First-principles data

[r2SCAN+U] T′-La2CuO4: average volume per atom = 14.4 Å³/atom; vs observed: La2CuO4 (Cmce): volume 13.63 Å³/atom (diffraction)
[r2SCAN+rVV10 shifted to the HSE06 gap] La3AlCrSe7 [P1]: refractive index in the long-wavelength limit = 2.64, high-frequency dielectric constant = 6.96, index of refraction n for 589 nm light = 2.42, zero-frequency electronic birefringence Δn(0) = 0.117, birefringence value (Δn) at λ = 589 nm = 1.016, E_onset (direct absorption, α = 1/μm) = 1.83 eV
[r2SCAN with spin-orbit coupling in second variation] Mn5GaSe8 [F-43m]: orbital moment mL of the most magnetic atom calculated with r²SCAN = 0.010 μB
[r2SCAN + SOC] Na2Cu4S3 [C2/m] (remark: The undoped crystal's own electrons and holes change the coefficient by 10 μV/K or more up to 10¹⁹ per cm³ at 300 K, up to 10²⁰ at 600 K and up to 10²⁰ at 900 K, and the second set's often at heavier doping and lower temperature too. Those values hang on the gap, and on giving electrons and holes the same relaxation time. r2SCAN usually makes a gap too narrow. HSE06 gives these bands a gap of 0.78 eV): undoped Seebeck coefficient along the third-best conducting direction at room temperature = -244 uV/K, undoped Seebeck coefficient along the third-best conducting direction at 600 K = -182 uV/K, undoped Seebeck coefficient along the third-best conducting direction at 900 K = -159 uV/K
[HISS] Ba2LaRuO6 [R-3], (0001) in-plane biaxial strain of +1.5%, no out-of-plane cell relaxation (remark: not the ground state): net magnetic moment μ = 0.30 Bohr magnetons per atom
[r2SCAN] Mg3NiIn3Ge2 [P31m], neutral In vacancy, 27-atom cell, from the pure elements (remark: doubtful): formation energy E_f = 1.02 eV
[HISS] HfIn2Al [I-4m2]: density of electronic states g(E) within roughly 0.2 eV on either side of the Fermi level = 0.254 states/eV per atom, average electron speed at the Fermi level = 8.837 10⁵ m/s
[PBEsol, harmonic, on the crystal relaxed again in that] Na2Ti3O7 [P2_1/m]: maximum Gamma-point phonon wavenumber with the LO-TO correction = 934 cm⁻¹
[r2SCAN shifted to the HSE06 gap] LiSrNpO5 [C2/c]: E_onset (direct absorption, α = 1/μm) = 3.47 eV, computed onset energy in excess of the band gap Eg = 0.41 eV, E_onset (direct absorption, α = 10/μm) = 4.11 eV, direct-transition absorption coefficient α(589 nm) = 0.00 per μm, theoretical maximum power conversion efficiency of a 0.5 μm thick solar cell from direct absorption = 1.5 %
[r2SCAN] LaIrSiN [P4/nmm], lead on the iridium site (Pb_Ir), 1/8 substitution: a-axis lattice constant = 4.026 Å, unit-cell parameter c = 8.351 Å, mean dopant–neighbour distance over the 4 closest atoms = 2.603 Å, volume change per atom = 2.031 %
[MS-PBEl] Ga7P3As2Sb2 [P1], neutral antimony vacancy defect (Vac_Sb) (site 2 of 2), 28-atom supercell, elemental reference states (remark: doubtful: it includes the strain energy of another functional's geometry): formation energy E_f = 2.40 eV
[r2SCAN+rVV10 with HSE06 band edges] Pnma SrTa2O6(100) contacted by I4_1/amd Sn(100) (remark: this method failed a lab check: a barrier's change between two metals on one substrate): n-SBH = 0.09 eV, p-SBH = 4.71 eV
[HSE06] Pt2SeS [Fmmm], [100] axis strained uniaxially by -2.25%: lowest ω_opt(Γ) (< 0 if imaginary) = 82.05 cm⁻¹
[HSE06] bixbyite In2O3 [Ia-3], Zn on In's site next to interstitial F (remark: Zn_In–F_i can rearrange into a lower defect; shallow levels aren't counted): lowest stable net charge = -2 e
[r2SCAN] Bi4Ge3O12 [I-43d]: 6s orbital population per Bi atom (occupied states) = 1.7, occupied Bi 6s band center relative to the valence band maximum = -7.78 eV, 6p orbital population per Bi atom (occupied states) = 1.3, occupied Bi 6p band center relative to the valence band maximum = -3.47 eV, 4s orbital population per Ge atom (occupied states) = 0.5, occupied Ge 4s band center relative to the valence band maximum = -6.97 eV
[r2SCAN] Ba2NiPt4Sb3 [P-4m2]: first-neighbor distance r(Ni–Pt) = 2.63 Å, first-neighbor distance r(Pt–Sb) = 2.63 Å, first-neighbor distance r(Ba–Ni) = 3.47 Å
[r2SCAN] 4H-SiC, vacancy–phosphorus defect pair (Vac_Si–P_C) (remark: P_C–v_Si can rearrange into a lower defect): (2−/3−) charge transition level above the VBM = 2.45 eV
[HSE06] LiMo2O4 [Imm2]: computed VBM–CBM gap = 1.39 eV
[r2SCAN] Ti2Mn12P7 [P-6] (remark: metallic, and in good metals electrons carry most of the heat): B/G ratio = 1.38, vl = 6.26 km s⁻¹, S-wave velocity VS = 3.80 km s⁻¹, average sound speed v_avg = 4.20 km s⁻¹, θ_Debye = 538 K, minimum lattice thermal conductivity κ_min = 1.4 W/m-K
[r2SCAN + SOC] ZnScGaO4 [R3m], hole transport: S at carrier concentration 1e+18 cm⁻³ and T = 300 K = 668 uV/K, S at carrier concentration 1e+19 cm⁻³ and T = 300 K = 470 uV/K, S at carrier concentration 1e+20 cm⁻³ and T = 300 K = 276 uV/K, S at carrier concentration 1e+21 cm⁻³ and T = 300 K = 101 uV/K
[r2SCAN] TiFe3Co4 [Pmmm]: average volume per atom = 11.9 Å³/atom
[r2SCAN+U] CsLiUI6 [P-31c]: hull distance = 37 meV atom⁻¹, calculated density = 4.12 g/cm3
[HSE06] Rb2HfI5Br [I4mm]: computed direct gap Eg^dir = 2.92 eV, bandgap calculated with spin–orbit coupling (SOC) = 2.63 eV, computed direct gap Eg,dir with spin-orbit coupling included = 2.63 eV
[r2SCAN] (101)-oriented orthorhombic Sr2Si surface, terminated by Sr over Si: electron work function = 2.54 eV
[HSE06] (010)-oriented C8H10K2N2Zn surface [C2/c], terminated by 2 H over half a plane of H and 2 C, from the bulk band edges: surface electron affinity = 0.18 eV
[r2SCAN+rVV10 with HSE06 band edges] Sb2SeS2 [R-3m], Se vacancy, in the growth that favours it most (remark: further charges may be stable): formation energy (charge +2, Fermi level at VBM) = -1.39 eV, formation energy (charge 0, Fermi level at VBM) = 0.09 eV
[r2SCAN+rVV10] Rb2FeSe2 [Ibam]: ΔEf = -1.04 eV/atom
[r2SCAN+rVV10] Pr(HPO3)(H2PO2)·2H2O [P212121]: ΔEf = -1.71 eV/atom
[r2SCAN] Na2Si2O5 [P2_1/c]: rate of change of the band gap with pressure = 75.0 meV/GPa, computed derivative of the band gap with respect to ln V = -3.66 eV, computed hydrostatic deformation potential of the lowest direct gap (dE/d ln V) = -3.87 eV, bulk modulus B = 48.8 GPa
[r2SCAN] Sc3Ru [Immm]: λ at the reflectance dip = 630 nm, dip reflectance = 45 %
[r2SCAN+rVV10] NpOAt [P4/nmm]: ΔEf = -2.56 eV/atom
[r2SCAN+rVV10] CsTl3Cl4 [Cmmm]: electric field gradient Vzz at Cs = 2.19 ×10²¹ V/m², (Vxx − Vyy)/Vzz at the Cs site = 0.75, magnitude of e²qQ/h at the Cs site = 0.181 MHz, highest NQR transition frequency for Cs = 0.037 MHz